Computed values

When CsTcCl₆ (R3̄m, rhombohedral) is calculated with PET-MAD-S 1.6 (machine-learned potential) (remark: without LO-TO splitting), the highest optical phonon frequency at Γ is 354 1/cm.

We ran PBEsol on antiperovskite Sr₃SnO (remark: without LO-TO splitting) and found that its highest optical phonon frequency at Γ is 250 1/cm.

We ran PBE0 on Zr₃GeO₈ (I4̄2m, tetragonal) (remark: without LO-TO splitting) and found that its highest optical phonon frequency at Γ is 779 1/cm.

When Sn4OF6 (P212121) is calculated with r2SCAN (remark: without LO-TO splitting), the highest optical phonon frequency at Γ is 617 1/cm.

We ran OFR2 on wurtzite cadmium monosulfide (remark: without LO-TO splitting) and found that its highest optical phonon frequency at Γ is 296 1/cm. Experimentally, CdS (F-43m) has a highest zone-centre phonon of 246 cm⁻¹ (film, 4.1 nm, 100 K, in situ resonant Raman).

When K₂Cd(SeCN)₄·2H₂O (C2/c, monoclinic) is calculated with r2SCAN+rVV10 (remark: without LO-TO splitting), the highest optical phonon frequency at Γ is 3727 1/cm.

We ran PET-OMat-S (machine-learned potential) on Pd₆Ag₅Bi (Cmmm, orthorhombic) (remark: without LO-TO splitting) and found that its highest optical phonon frequency at Γ is 181 1/cm.

When tetragonal PbTiO3 (P4mm) (+1% biaxial strain in the (110) plane) is calculated with PBEsol (remark: without LO-TO splitting), the highest optical phonon frequency at Γ is 690 1/cm. In experiments on unstrained PbTiO3 (tetragonal, P4mm), the highest zone-centre phonon is 794 cm⁻¹ (single crystal, A1(LO3) mode, Raman).

When Ge₂SnS₂Te (P3m1, trigonal) is calculated with r2SCAN (remark: without LO-TO splitting), the highest optical phonon frequency at Γ is 253 1/cm.

When LaZnGe (Imma) is calculated with MACE-MPA-0 (machine-learned potential) (remark: without LO-TO splitting), the highest optical phonon frequency at Γ is 210 1/cm.

When Ge3As4 (P-43m) is calculated with r2SCAN (remark: without LO-TO splitting), the highest optical phonon frequency at Γ is 279 1/cm.

When HgZn5S4Te2 (R3) (+4.5% shear strain between [11-20] and [0001]) is calculated with PBEsol (remark: without LO-TO splitting), the highest optical phonon frequency at Γ is 317 1/cm.

When VSe2 (P63/mmc) (on the lattice of VS2) is calculated with r2SCAN+D3(BJ) (remark: without LO-TO splitting), the highest optical phonon frequency at Γ is 385 1/cm.

When PdPt₃Zn₄ (P4/mmm, tetragonal) is calculated with PBEsol (remark: without LO-TO splitting), the highest optical phonon frequency at Γ is 221 1/cm.

When HfPdCoGa (F4̄3m, cubic) is calculated with PBEsol (remark: without LO-TO splitting), the highest optical phonon frequency at Γ is 176 1/cm.

We ran MACE-MPA-0 (machine-learned potential) on InGa₂BN₄ (Pm, monoclinic) (remark: without LO-TO splitting) and found that its highest optical phonon frequency at Γ is 871 1/cm.